- NbRuB (space group P-62m): r2SCAN principal component of the electric field gradient at the niobium site 2.74 ×10²¹ V/m², η of the EFG at Nb 0.15, absolute value of eQV_zz/h at the niobium nucleus 21.2 MHz, highest-frequency Nb NQR line 3.53 MHz, principal component of the electric field gradient at the ruthenium site 6.68 ×10²¹ V/m², η of the EFG at Ru 0.55
- La2RhPtP2 (space group P-6m2): r2SCAN La 5d partial density of states at the Fermi level per eV per La atom 0.22, La 4f partial density of states at the Fermi level per eV per La atom 0.048, Rh 4d partial density of states at the Fermi level per eV per Rh atom 0.34, Pt 5d partial density of states at the Fermi level per eV per Pt atom 0.16, P 3p partial density of states at the Fermi level per eV per P atom 0.21
- Li2YGaTe4 (space group I-4): PBEsol (remark: doubtful) reciprocal of the direction-averaged inverse hole effective mass 2.479 m0
- Ba2ZnTeO6 (space group Fm-3m): r2SCAN bulk modulus 133 GPa [measured: Ba2ZnTeO6 (12-layer polytype, R-3m): bulk modulus 108 GPa (powder, synchrotron X-ray diffraction in a diamond anvil cell with neon)]
- Sc3ZnN (space group Imma), neutral nitrogen vacancy (V_N), 30-atom cell, chemical potentials of the pure elements: PBEsol defect formation energy 4.74 eV
- W3Fe (space group Cmmm): r2SCAN W 5d partial density of states at the Fermi level per eV per W atom 0.42, Fe 3d partial density of states at the Fermi level per eV per Fe atom 0.41
- K2Ga2As2O7 (space group Imm2): HSE06 calculated minimum vertical gap between the valence and conduction bands 4.91 eV, calculated energy gap including spin-orbit interaction 4.76 eV
- RaPbBr4 (space group P4/mmm): r2SCAN+rVV10 shifted to the HSE06 gap ordinary refractive index at 589 nm 2.09, refractive index along the c axis at 589 nm 2.07
- MgZr3Pd4 (space group I4/mmm): r2SCAN Zr 4d partial density of states at the Fermi level per eV per Zr atom 1.25, Pd 4d partial density of states at the Fermi level per eV per Pd atom 0.27
- wurtzite-stannite Cu2CdGeS4(010) surface, 2 S termination above 2 Cu, from the bulk band edges: r2SCAN surface IP 5.19 eV
- BaAg4S3 (space group Cmcm): HSE06 calculated minimum vertical gap between the valence and conduction bands 1.10 eV, calculated energy gap including spin-orbit interaction 1.09 eV
- LiTiO(PO4) (space group Pnma): GW (G0W0@r2SCAN) calculated band gap 6.07 eV